DFT results

With r²SCAN+rVV10, we obtain for tetragonal ZrO₂ (001) on top of WSi₂ (001) (remark: carriers leaked into the film; this method missed its lab check) an out-of-plane electronic dielectric constant of the film of 4.71.

With r²SCAN+U, we obtain for FeSrTeO₆ (space group #5) an average on-site harmonic force constant for strontium of 94 N/m, an average on-site harmonic force constant for iron of 378 N/m, an average on-site harmonic force constant for tellurium of 689 N/m and an average on-site harmonic force constant for oxygen of 217 N/m.

Calculations on CdCaO₂ (space group #123) with r2SCAN yield a softest optical mode frequency at q = 0 (negative if unstable) of 136.5 cm-1.

With r²SCAN and r²SCAN+rVV10, we obtain for SnZn₂Se₄ (space group #121) a static dielectric constant of 10.

With r²SCAN + SOC, we obtain for GaIrNiNb (space group #119) a m_orb(Nb) for M ∥ a of -0.004 μ_B and a m_orb(Ni) for M ∥ a of 0.024 μ_B.

As measured, LiNO3 (R-3c) has a formation enthalpy of -482.33 kJ/mol (298 K). Calculations on LiNO₃ (lithium nitrate) (space group #167) with LDA yield an E_f of -1.3 eV/atom.

With PET-MAD-S 1.6 (machine-learned potential), we obtain for Ge₅Si (space group #119) (ε_biax = +0.8% in the (001) plane) a V/N of 23 Å^3/atom.

Calculations on a P-on-Al antisite defect in AlK₃P₂ (space group #2) (2i site at (0.34, 0.61, 0.99), under the growth conditions most favorable for the defect) with r²SCAN+rVV10 with HSE06 band edges yield a midgap formation energy of 1.22 eV.

With r2SCAN, we obtain for BaRhIn4 (space group Pmma) a B0 of 51 GPa.

With r2SCAN, we obtain for Pt₄Mg₈B (space group #227) (remark: without LO-TO splitting) a highest Γ-point phonon frequency of 505 cm-1.

With r²SCAN+rVV10, we obtain for MnCd₄S₅ (space group #160) a net magnetic moment μ of 0.0 μ_B/atom.

Experimentally, MnI2 (P-3m1) has a band gap of 4.4 eV (film, 1 layer, scanning tunnelling microscopy and spectroscopy). With BEEF-vdW, we obtain for MnI₂ (manganese(II) iodide) (space group #164) a calculated Eg of 1.8 eV.